The electron affinity of palladium is 0.56 eV.

The electron affinity of mercury is not positive, as its atom forms no stable anion.

The electron affinity of silver is 1.30 eV.

Tables give the electron affinity of selenium as 2.02 eV.